Calculated properties

LaZn3As3 (Ama2)
functional: hybrid DFT (HSE06)
calculated min. direct gap: 1.41 eV
calculated energy gap including spin-orbit interaction: 0.65 eV

hexagonal AlTe (P6₃/mmc)
functional: r2SCAN+rVV10
calculated min. direct gap: 2.23 eV
calculated energy gap including spin-orbit interaction: 0.99 eV

cubic Cs₂I₆InSc (Fm3̄m)
functional: hybrid DFT (HSE06)
calculated min. direct gap: 2.55 eV
calculated energy gap including spin-orbit interaction: 2.49 eV
calculated direct gap E_g,dir with spin-orbit coupling included: 2.49 eV

orthorhombic Cs₅O₄Pm (Pmmn)
functional: hybrid DFT (HSE06)
remark: 4f levels left out
calculated min. direct gap: 2.89 eV

CH7CuN9 (C2/c)
functional: hybrid DFT (HSE06)
calculated min. direct gap: 3.30 eV

defect chalcopyrite CdIn₂Te₄
functional: GW (G0W0 from r2SCAN)
calculated min. direct gap: 1.87 eV
quasiparticle residue at the top of the valence band: 0.77
renormalisation factor Z at the conduction-band minimum: 0.79
calculated energy gap including spin-orbit interaction: 1.60 eV
calculated direct gap E_g,dir with spin-orbit coupling included: 1.60 eV
lab value: smallest direct gap = 1.25 eV, band gap = 1.15 eV (293 K, indirect, unpolarized, optical absorption)

BaSiF6 (F-43m)
functional: hybrid DFT (HSE06)
calculated min. direct gap: 10.10 eV
calculated energy gap including spin-orbit interaction: 10.09 eV

cubic F₆SnTi (Fm3̄m)
functional: hybrid DFT (HSE06)
calculated min. direct gap: 3.92 eV
calculated energy gap including spin-orbit interaction: 3.91 eV

USbSe4 (C2/m)
functional: hybrid DFT (HSE06)
calculated min. direct gap: 1.23 eV

SrCa2SnTe4 (I4/mmm)
functional: hybrid DFT (HSE06)
calculated min. direct gap: 1.32 eV
calculated energy gap including spin-orbit interaction: 1.11 eV

Li2ScBr5 (Cm)
functional: hybrid DFT (HSE06)
calculated min. direct gap: 4.75 eV
calculated energy gap including spin-orbit interaction: 4.55 eV

BaSnS2 (P21/m)
functional: hybrid DFT (HSE06)
calculated min. direct gap: 1.38 eV
calculated energy gap including spin-orbit interaction: 1.30 eV
calculated direct gap E_g,dir with spin-orbit coupling included: 1.35 eV
lab value: BaSnS2 (monoclinic, P21/c): band gap = 2.4 eV

monoclinic GeK₄P₄S₁₂ (C2/c)
functional: DFT (r2SCAN)
calculated min. direct gap: 2.57 eV

triclinic AuGdLa₂O₆ (P1̄)
functional: hybrid DFT (HSE06)
calculated min. direct gap: 3.57 eV
calculated energy gap including spin-orbit interaction: 3.40 eV

monoclinic Br₇In₃Pa (Cm)
functional: hybrid DFT (HSE06)
calculated min. direct gap: 2.88 eV

monoclinic Al₂Ba₃Cu₂F₁₆ (P2₁)
functional: hybrid DFT (HSE06)
calculated min. direct gap: 5.09 eV

triclinic C₁₆H₁₃BrO (P1̄)
functional: hybrid DFT (HSE06)
calculated min. direct gap: 3.31 eV
calculated energy gap including spin-orbit interaction: 3.24 eV

orthorhombic Ba₄Mn₃O₁₀ (Cmce)
functional: r2SCAN+U
calculated min. direct gap: 2.45 eV

monoclinic Li₄O₈VY₃ (C2)
functional: hybrid DFT (HSE06)
calculated min. direct gap: 3.30 eV

post-perovskite GeMgO₃
functional: hybrid DFT (HSE06)
calculated min. direct gap: 4.75 eV
calculated energy gap including spin-orbit interaction: 4.73 eV
lab value: GeMgO3 (Pbca): optical gap = 5.68 eV (polycrystal, 295 K, diffuse reflectance)

tetragonal BeSb₄Sn₂Zn (I4̄)
functional: hybrid DFT (HSE06)
calculated min. direct gap: 0.87 eV

tetragonal InRbS₂ (I4/mcm)
functional: hybrid DFT (HSE06)
calculated min. direct gap: 3.28 eV
calculated energy gap including spin-orbit interaction: 3.25 eV

tetragonal Cl₂F₂KSc (P4/mmm)
functional: hybrid DFT (HSE06)
calculated min. direct gap: 6.14 eV
calculated energy gap including spin-orbit interaction: 6.09 eV

monoclinic As₂MgO₈Sn (C2/m)
functional: hybrid DFT (HSE06)
calculated min. direct gap: 3.70 eV
calculated energy gap including spin-orbit interaction: 3.68 eV
calculated direct gap E_g,dir with spin-orbit coupling included: 3.70 eV